Calculated properties

Within HSE06, In3As2Sb [P31m] is found to have a calculated band gap Eg of 0.00 eV.
Within r2SCAN, the inner-shell 1s electrons of O atoms in quadruple perovskite SrCu3Sn4O12 (reference: IrO2, in space group 136) is found to have a binding energy relative to the valence band maximum of 528.87 eV, a binding energy shift ΔEB of -1.13 eV, an initial-state contribution to the core-level shift of -2.47 eV and a core-hole screening contribution to the binding energy shift of 1.33 eV.
Cr1 Li2 Ni1 O8 P2 [P2_1/m] was studied in r²SCAN+U, where its mean atoms-in-molecules (AIM) charge on Li equals 0.91 e, its mean atoms-in-molecules (AIM) charge on Ni equals 1.41 e, its mean atoms-in-molecules (AIM) charge on Cr equals 1.56 e, its mean atoms-in-molecules (AIM) charge on P equals 3.86 e and its mean atoms-in-molecules (AIM) charge on O equals -1.56 e.
C2H3N [P21/c] was studied in r²SCAN+rVV10, where its CBM effective mass equals 2.10 m0.
Within PBEsol, Fe1 Ni2 Te4 [C2/m] (-1% equibiaxial strain in (100)) is found to have a DOS within ~0.2 eV of EF of 0.788 states/eV per atom, a largest local spin magnetic moment μ_spin of 0.026 μB, an energy difference ΔE with respect to the unstrained lattice of 1.812 meV atom⁻¹ and a half-trace of the in-plane stress tensor (compression negative) of -1.562 GPa.
Nb incorporated on the Ta sublattice (Nb_Ta) in Co2 Cu1 Ta1 [Fm-3m] (substituted fraction x = 1/8) was studied in r²SCAN-L (remark: doubtful: it includes the strain energy of another functional's geometry), where its energy of substitution equals 0.20 eV.
Within r2SCAN, C1 N1 Si2 V4 [P-3m1] is found to have a Vzz at the Si nucleus of -6.85 ×10²¹ V/m², a quadrupole asymmetry parameter for silicon of 0.00, a Vzz at the C nucleus of 0.02 ×10²¹ V/m², a Vzz at the N nucleus of 0.09 ×10²¹ V/m², a quadrupole asymmetry parameter for nitrogen of 0.00 and a magnitude of CQ(N) of 0.044 MHz.
Within r²SCAN+rVV10, KLiSnAs2 [C2/m] is found to have a calculated smallest direct gap including spin–orbit coupling (SOC) of 0.28 eV.
Within HSE06, As1 Cr1 O6 V1 [P4_2nm] is found to have a max abs(m) in Cr atomic spheres of 2.40 μB and a max abs(m) in V atomic spheres of 0.82 μB.
Within r2SCAN, Ti incorporated on the Sn site (Ti_Sn) in melt-quenched amorphous Sn33.33O66.67 (avg. over sites) (remark: the same calculation in HSE06 failed its lab check; a learned potential made the glass) is found to have a (+/0) CTL above the VBM of 0.19 eV.
Within r2SCAN, Ag1 F6 Rb3 [P2_1/c] is found to have a convex hull distance ΔE_hull of 0.0 meV atom⁻¹, a cohesive energy (E_coh) of 3.36 eV/atom and a density of 4.05 g/cm^3.
Au5Ge2Te7 [C2] was studied in r²SCAN+rVV10, where its Au 5d partial density of states at the Fermi level per eV per Au atom equals 0.17, its Ge 4s partial density of states at the Fermi level per eV per Ge atom equals 0.019, its Ge 4p partial density of states at the Fermi level per eV per Ge atom equals 0.059, its Te 5s partial density of states at the Fermi level per eV per Te atom equals 0.005 and its Te 5p partial density of states at the Fermi level per eV per Te atom equals 0.36.
A B interstitial (B_i) in B1 Mg3 N3 [P4/mmm] (under the most favorable growth conditions for the defect) was studied in r²SCAN with HSE06 band edges (remark: further charges may be stable), where its formation energy at the VBM for charge state +1 equals 1.27 eV.
Within LDA, Al1 C2 Ta2 Zr3 [P3m1] (remark: doubtful: it includes the strain energy of another functional's geometry) is found to have a formation enthalpy of -0.51 eV/atom.
Within r²SCAN and HSE06, Ba1 Fe1 N3 [Cmcm] (remark: has imaginary modes) is found to have a high-frequency dielectric constant of 8.08, a RI of 2.84, a birefringence of 1.002, an optical reflectivity at photon energies below Eg of 0.230, an electronic polarizability of 12.7 Å³ per formula unit and a highest LO frequency of the IR-active modes of 1555 cm^-1.
Within r2SCAN, Zr5Ga2Sn2 [Cmce] is found to have an interband imaginary permittivity ε″ at 0.5 eV of 53, an interband imaginary permittivity ε″ at 0.75 eV of 29, an interband imaginary permittivity ε″ at 1 eV of 30, an interband imaginary permittivity ε″ at 1.25 eV of 26, an interband imaginary permittivity ε″ at 1.5 eV of 21 and an interband imaginary permittivity ε″ at 2 eV of 16.
Within r2SCAN, ThFeCH [Pmmm] is found to have a modulus of elasticity in shear of 89 GPa and a Young's modulus of 222 GPa.
Within AM05, Hg1 Pb1 Se2 [Pmc2_1] is found to have a calculated minimum vertical band gap of 1.464 eV.
A (10-10) slab of Ga2 Ir3 Y1 [P6/mmm] (YIr-terminated, with Ga beneath) was studied in r2SCAN, where its E_vac − EF equals 3.96 eV.
Within PBEsol, Ag2 Ga1 Pd1 Sc4 [R-3m] is found to have a DOS within ~0.2 eV of EF of 0.819 states/eV per atom, a GH of 36.06 GPa, a Young's modulus (Voigt–Reuss–Hill average) of 96.38 GPa, an elastic constant C11 of 154.9 GPa, an elastic constant C12 of 77.21 GPa and an elastic constant C13 of 62.31 GPa.
Within r2SCAN, FeRh4AgGa2 [P4/mmm] is found to have a mean atoms-in-molecules (AIM) charge on Fe of 0.78 e, a mean atoms-in-molecules (AIM) charge on Rh of -0.49 e, a mean atoms-in-molecules (AIM) charge on Ag of 0.01 e and a mean atoms-in-molecules (AIM) charge on Ga of 0.58 e.
I6 Na1 Rb2 U1 [P2_1/c] was studied in r²SCAN+U, where its formation enthalpy equals -1.53 eV/atom.
Within r²SCAN+rVV10, Cs1 Nd1 S2 [P6_3/mmc] is found to have a Cs root mean square displacement (1D RMSD) at 0 K of 0.046 Å, a Nd root mean square displacement (1D RMSD) at 0 K of 0.036 Å and a S root mean square displacement (1D RMSD) at 0 K of 0.053 Å.
ordered In0.75Ga0.25P0.75Sb0.25 [R3m] was studied in MACE-MPA-0 (machine-learned potential), where its minimum optical phonon frequency ω_min at the Γ point (imaginary modes negative) equals 39.18 cm^-1.
Ga1 Ho2 Si1 [P2_1/m] was studied in r2SCAN (remark: 4f moments left out; the magnetic order is undecided), where its magnetic moment per atom equals 0.09 μ_B/atom.
O1 Sn1 [Pmn2_1] was studied in LDA, where its mean atomic volume equals 17.3 Å³/atom. As measured, O1 Sn1 (P4/nmm) has a volume of 17.46 Å³/atom (diffraction).
Within r2SCAN, YMgZr2Ir4 [R-3m] is found to have a Zr–Ir nearest-neighbor distance of 2.73 Å, a Mg–Ir nearest-neighbor distance of 2.80 Å and an Y–Ir nearest-neighbor distance of 2.86 Å.
Ga1 Se4 Y5 [I4/m] (spin-orbit: if heavy) was studied in phonons alone in r²SCAN, at 300 K, where its phonon-limited electrical resistivity at 300 K equals 28.09 micro-ohm cm and its electron λ_mfp (300 K, r2SCAN, any SOC correction applied) equals 8.3 nm.
Within r2SCAN, Ca1 F6 Sn1 [R-3] is found to have an αe of 4.57, an electron-polaron binding energy Eb of 234 meV, a m*_pol (electron) of 2.4 m0, a hole Fröhlich coupling constant of 18.7 and an average LO phonon energy of 48 meV.
TiSnS3 [P21/m] was studied in r²SCAN+rVV10, where its intensity reflection coefficient at 450 nm equals 35 %, its intensity reflection coefficient at 550 nm equals 31 %, its intensity reflection coefficient at 633 nm equals 40 % and its intensity reflection coefficient at 650 nm equals 41 %.
Mn1 P1 Ta1 [P-62m] was studied in r2SCAN, where its intensity reflection coefficient at 450 nm equals 51 %, its intensity reflection coefficient at 550 nm equals 54 %, its intensity reflection coefficient at 633 nm equals 56 % and its intensity reflection coefficient at 650 nm equals 56 %.
Within AM05, Ni2 Si1 V1 [P2_1/m] is found to have a DOS within ~0.2 eV of EF of 0.698 states/eV per atom.